DFT results

crystal	space group	case	theory	remark	result	observed
1T-Nb2CS2	-	-	PBEsol with the coupling to phonons	-	Sommerfeld coefficient γ 4.24 mJ/(mol K²)	-
ScGaAlN3	P3m1	constrained to the ScInAlN3 lattice	DFT (PBEsol)	-	hole mass (harmonic mean over directions) 0.664 m_e	-
hcp Sc	P63/mmc	-	DFT (PBEsol)	-	lattice constant a 3.277 Å; lattice constant c 5.082 Å; density 3.159 g/cm³; mean distance to the nearest neighbour 3.168 Å; shortest distance from Sc to its first shell of neighbours 3.168 Å; longest distance from Sc to its first shell of neighbours 3.277 Å	a = 3.31 Å (hexagonal), density = 3 g/cm³ (hcp)
LuFe2B6	Immm	-	r2SCAN meta-GGA	-	mean linear thermal expansion at 300 K in the full quasi-harmonic approximation by r2SCAN 6.2 10⁻⁶/K; share of the other modes' expansion at 300 K that stiffening modes cancel, by r2SCAN 1 %	-
ScYN2	R3m	-	DFT (PBEsol)	without LO-TO splitting	highest zone-center phonon 594 cm⁻¹	-
Os2AgGaAl2	P4mm	-	r2SCAN meta-GGA	-	formation energy -0.24 eV per atom	-
CaPt(CN)2	Cmcm	-	DFT (PBEsol)	-	density 4.74 g/cm³; states at Fermi level 0.07 per eV per atom	-
Ta3Se2	Aem2	-	MACE-MPA-0 (machine-learned potential)	-	lowest optical phonon at the zone centre (negative if imaginary) 35.82 cm⁻¹	-
alpha-SnO	P4/nmm	sheet, 3-layer	DFT-LDA	-	cleavage energy 0.51 J/m²	-
Tl3V5O14	P31m	-	r2SCAN meta-GGA	-	formation energy -2.21 eV per atom	-
Na2HgSe2	Ibam	-	r²SCAN+rVV10	-	shear modulus 9 GPa; Young's modulus 25 GPa	-
Ru	-	at a pressure of 4.5 GPa	DFT (PBEsol)	-	change in volume -1.248 %	-
Li4AgCl5	R-3m	-	DFT (PBE)	-	lowest optical phonon at the zone centre (negative if imaginary) 37.58 cm⁻¹	-
Ba2VMoO6	I4/mmm	-	r²SCAN+U	-	volume 13.0 Å³ per atom	-
La2Hf5O13	P1	-	HSE06 hybrid DFT	-	calculated band gap 5.54 eV	-
LiMgPdAl	F-43m	-	r2SCAN meta-GGA	-	phonon-limited resistivity at 300 K 5.5 μΩ cm	-
MgCdB2O5	P1	-	r2SCAN meta-GGA	-	volume 10.2 Å³ per atom	-
HfSSe	Cm	sheet, 2-layer	PET-MAD-S 1.6+D3(BJ) (machine-learned potential)	-	cleavage energy 0.35 J/m²	-
RbLaTe4	P4/nbm	start: r²SCAN	G0W0@r²SCAN	-	least direct gap by G0W0 from r2SCAN 1.94 eV; excess of the least direct gap over the band gap by G0W0 from r2SCAN 0.66 eV	-
NbOI2	C2	-	optB86b-vdW	-	magnetic moment 0.00 μB per atom	-
TaMn2B4	Immm	-	r2SCAN meta-GGA	-	formation energy -0.60 eV per atom	-
MgS(10-10) surface	P63mc	slab thickness = 3.4 Å	HSE06@PBE	-	surface electron affinity 2.29 eV	-
BaAg2S2	I41/amd	-	an optimally tuned hybrid (PBE-based)	-	tuned share of exact exchange at short range 30.4 %; spread of the Wannier function that it's tuned on 2.49 Å²	-
Hf2AlNbN4	I-4m2	-	DFT (PBEsol)	-	volume 10.6 Å³ per atom	-
PdAs2	Pa-3	-	DFT (PBEsol)	without LO-TO splitting	highest zone-center phonon 260 cm⁻¹	-
Al	Fm-3m	-	r2SCAN meta-GGA	-	resistivity times mean free path, ρλ (mean over directions) 5.248 10⁻¹⁶ Ω m²	product of resistivity and mean free path = 7.6 10⁻¹⁶ Ω m² (single crystal, by Fuchs' model, residual resistivity against thickness)
ScBe2C2	P-3m1	-	DFT (PBE)	-	density 3.16 g/cm³; energy above competing phases 62 meV/atom; cohesive energy 5.72 eV/atom; states at Fermi level 0.37 per eV per atom	-
Li5NBr2	Immm	-	r²SCAN, of the electrons alone	-	refractive index 1.857; birefringence 0.027	-
Li3AlF6	Fm-3m	-	r²SCAN+rVV10	-	density 2.69 g/cm³; energy above competing phases 174 meV/atom; cohesive energy 4.72 eV/atom	-
Sr2NbN3	Cmc21	-	DFT (PBE)	-	volume 19.0 Å³ per atom	-
SrMg2Bi2	P-3m1	-	GW (G0W0@PBE)	-	calculated band gap 1.10 eV	-
Cr3SbSe6	R-3	-	r²SCAN+rVV10	-	formation energy -0.66 eV per atom	-